r2SCAN, harmonic predicts that InPaO4 (C2/c) has a r2SCAN ratio of the top to the bottom of the first phonon gap (1 if gapless) of 1, an E_ZPE (r2SCAN) of 58.9 meV/atom and a vibrational contribution to the entropy at 298 K using the r²SCAN functional of 129.6 J/(mol K).
r2SCAN, harmonic predicts that Ti2ZnGe3 (Amm2) has a r2SCAN ratio of the top to the bottom of the first phonon gap (1 if gapless) of 1, an E_ZPE (r2SCAN) of 33.7 meV/atom and a vibrational contribution to the entropy at 298 K using the r²SCAN functional of 186.6 J/(mol K).
r2SCAN, harmonic predicts that YCoO3 (Pnma) has a r2SCAN ratio of the top to the bottom of the first phonon gap (1 if gapless) of 1.04, an E_ZPE (r2SCAN) of 70.4 meV/atom and a vibrational contribution to the entropy at 298 K using the r²SCAN functional of 83.0 J/(mol K).
r2SCAN+rVV10, harmonic predicts that Tl₂GeTe₄ (Pnma, no. 62) (element: Tl) has a r2SCAN ratio of the top to the bottom of the first phonon gap (1 if gapless) of 1.29, an E_ZPE (r2SCAN) of 15.4 meV/atom, a vibrational contribution to the entropy at 298 K using the r²SCAN functional of 382.9 J/(mol K), an average vibrational frequency of Tl (r2SCAN) of 36 cm⁻¹ and an average force constant of the Tl atoms from the r2SCAN meta-GGA of 19 N/m.
r2SCAN, harmonic predicts that Ir₄ThSr (F4̄3m, no. 216) has a r2SCAN ratio of the top to the bottom of the first phonon gap (1 if gapless) of 1.13, an E_ZPE (r2SCAN) of 20.9 meV/atom and a vibrational contribution to the entropy at 298 K using the r²SCAN functional of 255.0 J/(mol K).
r2SCAN, harmonic predicts that Gd2BiO2 (I4/mmm) has a r2SCAN ratio of the top to the bottom of the first phonon gap (1 if gapless) of 1.57, an E_ZPE (r2SCAN) of 43.2 meV/atom and a vibrational contribution to the entropy at 298 K using the r²SCAN functional of 161.0 J/(mol K).
r2SCAN, harmonic predicts that ZrAg₂TeO₆ (R3̄, no. 148) (element: Zr) has a r2SCAN ratio of the top to the bottom of the first phonon gap (1 if gapless) of 1.05, an E_ZPE (r2SCAN) of 58.2 meV/atom, a vibrational contribution to the entropy at 298 K using the r²SCAN functional of 240 J/(mol K), an average vibrational frequency of Zr (r2SCAN) of 209 cm⁻¹, an average force constant of the Zr atoms from the r2SCAN meta-GGA of 283 N/m and a 1D u_rms(Zr) at 0 K (r2SCAN) of 0.0326 Å.
r2SCAN+rVV10, harmonic gives Al₂CS (P3̄m1, no. 164) a r2SCAN ratio of the top to the bottom of the first phonon gap (1 if gapless) of 1.11, an E_ZPE (r2SCAN) of 75.8 meV/atom and a vibrational contribution to the entropy at 298 K using the r²SCAN functional of 62.0 J/(mol K).
r2SCAN, harmonic predicts that NbScN₂ (P6₃/mmc, no. 194) has a r2SCAN ratio of the top to the bottom of the first phonon gap (1 if gapless) of 1.21, an E_ZPE (r2SCAN) of 77.0 meV/atom and a vibrational contribution to the entropy at 298 K using the r²SCAN functional of 56.0 J/(mol K).
r2SCAN, harmonic predicts that CaSr₃O₄ (Pm3̄m, no. 221) has a r2SCAN ratio of the top to the bottom of the first phonon gap (1 if gapless) of 1, an E_ZPE (r2SCAN) of 43.0 meV/atom and a vibrational contribution to the entropy at 298 K using the r²SCAN functional of 213.6 J/(mol K).
r2SCAN, harmonic predicts that L21 GaFeCo₂ has a r2SCAN ratio of the top to the bottom of the first phonon gap (1 if gapless) of 1, an E_ZPE (r2SCAN) of 40.5 meV/atom and a vibrational contribution to the entropy at 298 K using the r²SCAN functional of 103.6 J/(mol K).
r2SCAN, harmonic predicts that ZnMo (Fd3̄m, no. 227) has a r2SCAN ratio of the top to the bottom of the first phonon gap (1 if gapless) of 1.07, an E_ZPE (r2SCAN) of 31.7 meV/atom and a vibrational contribution to the entropy at 298 K using the r²SCAN functional of 66.4 J/(mol K).
r2SCAN, harmonic gives HfBi₁₂O₂₀ (I23, no. 197) a r2SCAN ratio of the top to the bottom of the first phonon gap (1 if gapless) of 1.12, an E_ZPE (r2SCAN) of 48.2 meV/atom and a vibrational contribution to the entropy at 298 K using the r²SCAN functional of 977 J/(mol K).
r2SCAN, harmonic predicts that Ti₂CaSrO₆ (R3, no. 146) has a r2SCAN ratio of the top to the bottom of the first phonon gap (1 if gapless) of 1.29, an E_ZPE (r2SCAN) of 62.8 meV/atom and a vibrational contribution to the entropy at 298 K using the r²SCAN functional of 200 J/(mol K).
r2SCAN, harmonic predicts that Al₃Ni₂La (P6/mmm, no. 191) (element: Ni) has a r2SCAN ratio of the top to the bottom of the first phonon gap (1 if gapless) of 1, an E_ZPE (r2SCAN) of 36.0 meV/atom, a vibrational contribution to the entropy at 298 K using the r²SCAN functional of 183.6 J/(mol K), an average vibrational frequency of Ni (r2SCAN) of 129 cm⁻¹, an average force constant of the Ni atoms from the r2SCAN meta-GGA of 66 N/m and a 1D u_rms(Ni) at 0 K (r2SCAN) of 0.0503 Å.
r2SCAN, harmonic gives alpha-V₂Zn₃O₈ a r2SCAN ratio of the top to the bottom of the first phonon gap (1 if gapless) of 1.29, an E_ZPE (r2SCAN) of 68.9 meV/atom and a vibrational contribution to the entropy at 298 K using the r²SCAN functional of 255 J/(mol K).
r2SCAN, harmonic gives NbBO4 (I-4) a r2SCAN ratio of the top to the bottom of the first phonon gap (1 if gapless) of 1.75, an E_ZPE (r2SCAN) of 94.1 meV/atom and a vibrational contribution to the entropy at 298 K using the r²SCAN functional of 105.0 J/(mol K).
harmonic phonons (r2SCAN, with PBEsol+U's Born charges) predicts that Ni2SiO4 (Fd-3m) has a r2SCAN ratio of the top to the bottom of the first phonon gap (1 if gapless) of 1.03, an E_ZPE (r2SCAN) of 81.1 meV/atom, a vibrational contribution to the entropy at 298 K using the r²SCAN functional of 102.2 J/(mol K) and an isochoric heat capacity at 298 K from r2SCAN harmonic lattice dynamics of 121.1 J/(mol K). As measured, it has a heat capacity of 120.8 J/(mol K) (298.15 K, evaluated compilation). As measured, Ni2SiO4 (olivine, Pnma) has a standard entropy of 128.1 J/(mol K) (298 K).
r2SCAN, harmonic predicts that ScAgSn (P-62m) has a r2SCAN ratio of the top to the bottom of the first phonon gap (1 if gapless) of 1, an E_ZPE (r2SCAN) of 24.5 meV/atom and a vibrational contribution to the entropy at 298 K using the r²SCAN functional of 117.9 J/(mol K).
r2SCAN, harmonic predicts that AlZr₈ (I4/mmm, no. 139) has a r2SCAN ratio of the top to the bottom of the first phonon gap (1 if gapless) of 1.21, an E_ZPE (r2SCAN) of 25.7 meV/atom and a vibrational contribution to the entropy at 298 K using the r²SCAN functional of 335.7 J/(mol K).
r2SCAN, harmonic gives SrSi6N8 (Imm2) a r2SCAN ratio of the top to the bottom of the first phonon gap (1 if gapless) of 1.04, an E_ZPE (r2SCAN) of 104.4 meV/atom and a vibrational contribution to the entropy at 298 K using the r²SCAN functional of 184 J/(mol K).
r2SCAN, harmonic predicts that GaSiO₃ (P3̄1m, no. 162) has a r2SCAN ratio of the top to the bottom of the first phonon gap (1 if gapless) of 1, an E_ZPE (r2SCAN) of 91.0 meV/atom and a vibrational contribution to the entropy at 298 K using the r²SCAN functional of 63.5 J/(mol K).
r2SCAN, harmonic gives double perovskite WMgBa₂O₆ (Fm3̄m, no. 225) a r2SCAN ratio of the top to the bottom of the first phonon gap (1 if gapless) of 1.06, an E_ZPE (r2SCAN) of 60.0 meV/atom and a vibrational contribution to the entropy at 298 K using the r²SCAN functional of 220 J/(mol K).
harmonic phonons (r2SCAN, with PBEsol+U's Born charges) predicts that zircon VGdO₄ has a r2SCAN ratio of the top to the bottom of the first phonon gap (1 if gapless) of 1.52, an E_ZPE (r2SCAN) of 70.4 meV/atom, a vibrational contribution to the entropy at 298 K using the r²SCAN functional of 123.6 J/(mol K) and an isochoric heat capacity at 298 K from r2SCAN harmonic lattice dynamics of 111.6 J/(mol K). As measured, VGdO4 (zircon type, I41/amd) has a heat capacity of 136.27 J/(mol K) (single crystal, 330 K, Nd-doped).